First-principles data

## PbCaF4 in #123
r2SCAN results
volume: 15 Å³ per atom

## KRbCrH5 in #47
PET-OMat-S (machine-learned potential) results
remark: not the ground state
volume: 17 Å³ per atom

## In3GaSbAs3 in #38
r2SCAN results
volume: 29 Å³ per atom

## Mg4Te3Se in Pm-3m
BLYP+D3(BJ) results
volume: 24 Å³ per atom

## NaCaYMoO6 in #4, spin-restricted
r2SCAN results
volume: 13 Å³ per atom

## CdAlAsSe in #160
r²SCAN+rVV10 results
volume: 25 Å³ per atom

## SnSeTe in #24
r2SCAN results
remark: doubtful: two programs disagree under PBEsol
volume: 37 Å³ per atom

## Zn3Mn9O16 in P-4m2
HSE06 results
volume: 11 Å³ per atom

## ScTi4N5 in #166
r2SCAN results
volume: 10 Å³ per atom

## fluorite-type PtSn2, (111)-plane biaxial strain: +1.5%
MS1 results
volume: 23 Å³ per atom
experiment: unstrained PtSn2 (Fm-3m): volume = 22.19 Å³/atom (diffraction)

## LaZrPt in #129
r²SCAN+D4 results
volume: 26 Å³ per atom

## K2UPu2Se6 in #12
r²SCAN+rVV10 results
volume: 32 Å³ per atom

## NaLi2BO3 in #14
r2SCAN results
volume: 10 Å³ per atom
experiment: volume = 9.78 Å³/atom (diffraction)

## SmNpN2Te in #11
r2SCAN results
volume: 21 Å³ per atom

## Na2Cu3(SeO3)4·4H2O in P21/c
r²SCAN+U results
volume: 11 Å³ per atom
experiment: volume = 11.22 Å³/atom (296 K, diffraction)

## Y2MgFe in #123
r2SCAN results
volume: 25 Å³ per atom